DFT results

| Crystal | Space group | Case | Method | Remark | Result | experimental value |
|---|---|---|---|---|---|---|
| MnFe3 | P4/mmm | - | r²SCAN | - | net magnetic moment μ 0.00 Bohr magnetons per atom | - |
| a-HfO₂–largely disordered Cr₃Y interface, interfacial oxygen 2 nm⁻² | - | - | r²SCAN with HSE06 band edges | a learned potential made the glass; doubtful | hole barrier height 4.548 eV | - |
| rhombohedral ordered Cd₀.₅Zn₀.₅Te | No. 160 | - | HSE06+SOC | - | intrinsic Seebeck coefficient at 900 K with DOS scattering -774 μV K⁻¹ | - |
| tetragonal zirconium nickel copper silicide ZrNiCuSi₂ | No. 119 | under uniaxial strain of -1.2% in the [100] direction | r²SCAN | - | lowest ω_opt(Γ) (< 0 if imaginary) 165.3 cm⁻¹ | - |
| monoclinic Ca₂P₂S₆(010) surface | No. 14 | outermost layer half a plane of S, subsurface half a plane of S and CaP | r²SCAN | - | surface energy σ 0.34 J/m^2 | - |
| I4/mmm Rb2HgO2(001) on P21/c Ca3WO6(001) | - | - | r²SCAN+rVV10 | - | work of separation 0.97 J/m^2; shortest interfacial contact distance 2.33 angstrom; interface dipole potential step ΔV -3.95 eV | - |
| trigonal tungsten vanadium nitride WV₃N₄ | No. 156 | - | HSE | - | second-order elastic constant C33 570.5 GPa; second-order elastic constant C44 39.22 GPa; νH 0.397; polycrystalline P-wave velocity 6.946 km s⁻¹; polycrystalline shear wave velocity 2.875 km s⁻¹; elastic-constant Debye temperature TD 440.1 K | - |
| cubic sodium indium selenide NaInSe₂ | No. 227 | - | r²SCAN+rVV10 | - | εs 15.6 | - |
| 4H-silicon carbide | No. 186 | C–Mg complex (Cᵢ–Mg_Si) | r²SCAN | Mg_Si–C_i can rearrange into a lower defect | (+1/0) donor level above the valence band 0.30 eV; (0/-1) acceptor level above the valence band 1.52 eV; (-1/-2) double acceptor level above the valence band 2.13 eV | - |
| Co2HfSi2 | I4/mmm | +1.2% shear strain between [100] and [001] | HISS | - | lowest ω_opt(Γ) (< 0 if imaginary) 143.5 cm⁻¹ | - |
| monoclinic cobalt manganese oxide Co₅MnO₁₂ | No. 12 | - | r²SCAN+U+rVV10 | - | ratio of bulk modulus to shear modulus 1.73; longitudinal speed of sound 5.30 km s⁻¹; S-wave velocity VS 3.03 km s⁻¹; average sound velocity 3.36 km s⁻¹; TD 465 K; minimum lattice contribution to the thermal conductivity 1.4 W/(m·K) | - |
| monoclinic CoSF | No. 10 | - | r²SCAN | - | second-order elastic constant C44 29.1 GPa; second-order elastic constant C55 61.0 GPa; second-order elastic constant C66 59.3 GPa; second-order elastic constant C15 3.4 GPa; second-order elastic constant C25 -0.7 GPa; second-order elastic constant C35 9.4 GPa | - |
| tetragonal intermetallic CuAu₂Zn | No. 123 | - | r²SCAN | - | unscreened free-carrier plasma energy ħω_p 9.00 eV; −ε′/ε″ (633 nm) 5.2; solar absorptance of an opaque sample 16 %; fraction of daylight transmitted by a 10-nm-thick film 52 %; hyperbolic spectral bandwidth Δ(ħω) 0.00 eV; average interband contribution to Im(ε) in the 800–2500 nm range 13 | - |
| tetragonal CdSiN₂ | No. 122 | -2.25% (001) biaxial strain | r²SCAN | - | average volume per atom 11.6 Å³/atom | - |
| PtAg2 | I4/mmm | - | r²SCAN | - | volumetric mass density 13.84 g/cm³; mean nearest-neighbor separation 2.814 angstrom; lattice constant a 2.814 angstrom; lattice parameter c 12.45 angstrom; mean distance d_avg of the 12 nearest atoms from the Ag site 2.861 angstrom | - |
| Y2Ni3Al9 | Cmcm | - | r²SCAN | - | CIE 1976 lightness 80; CIE 1976 a* coordinate -1; yellowness (b*) 1; CIELAB chroma C* 1 | - |
| AsI2 | P-1 | - | HSE06+D3(BJ) | - | computed E_gap 1.91 eV | - |
| triclinic InPO₄·H₂O | No. 2 | - | r²SCAN | - | energy above hull (E_hull) 0.0 meV/atom; atomization energy per atom 4.60 eV/atom; volumetric mass density 4.07 g/cm³ | density 4.088 g/cm³ (triclinic, calculated from X-ray cell) |
| monoclinic hafnium tetraiodide | No. 15 | Al on the Hf site (Al_Hf), in the growth limit that most favours this defect | r²SCAN+rVV10 with HSE06 band edges | - | formation energy in the +1 charge state with the Fermi level at the valence band maximum 2.29 eV; formation energy in the 0 charge state with the Fermi level at the valence band maximum 2.45 eV; formation energy in the -1 charge state with the Fermi level at the valence band maximum 3.33 eV | - |
| C8H10BrNO | P-1 | - | HSE06+D3 | - | average volume per atom 9.8 Å³/atom | volume 10.09 Å³/atom (295 K, diffraction) |
| rhombohedral nickel | No. 166 | - | r²SCAN | - | CIE 1976 lightness 87; CIE 1976 a* coordinate 0.00; yellowness (b*) 1; CIELAB chroma C* 1 | - |
| In3SbTe2 | Immm | at 0.5 GPa | HISS+SOC | - | D(E) averaged from about 0.2 eV below to about 0.2 eV above EF 0.241 states/eV per atom | - |
| SbAsTeSe2 | R3m | - | r²SCAN+rVV10 | - | bulk modulus K 36 GPa | - |
| trigonal strontium calcium selenide Sr₂CaSe₃ | No. 164 | - | r²SCAN | - | average volume per atom 29.3 Å³/atom | - |